Computed values

r²SCAN run on tetragonal IrPd2Pt in P4mm finished: theoretical band gap in the presence of spin-orbit coupling = 0.00 eV
r²SCAN run on La4RhPd2 in Cm finished: partial DOS of La 5d states at E_F per eV and La atom = 0.89, partial DOS of La 4f states at E_F per eV and La atom = 0.081, partial DOS of Rh 4d states at E_F per eV and Rh atom = 0.21, partial DOS of Pd 4d states at E_F per eV and Pd atom = 0.090
r2SCAN shifted to the HSE06 gap run on swedenborgite NaBe4SbO7 finished: refractive index in the long-wavelength limit = 1.72, electronic part of the relative permittivity (ε_el) = 2.97, real part of the complex refractive index at 589 nm = 1.74, long-wavelength Δn = 0.001, Δn at 589 nm = 0.001, constringence = 69; vs experiment: refractive index = 1.77 (swedenborgite, single crystal, at 589 nm, along c)
revTPSS run on β-FeSO4 finished: length of lattice vector a = 8.745 Å, length of lattice vector b = 6.818 Å, unit-cell parameter c = 4.828 Å; vs experiment: a = 8.704, b = 6.801, c = 4.787 Å (293 K, diffraction, on the paper's own axes)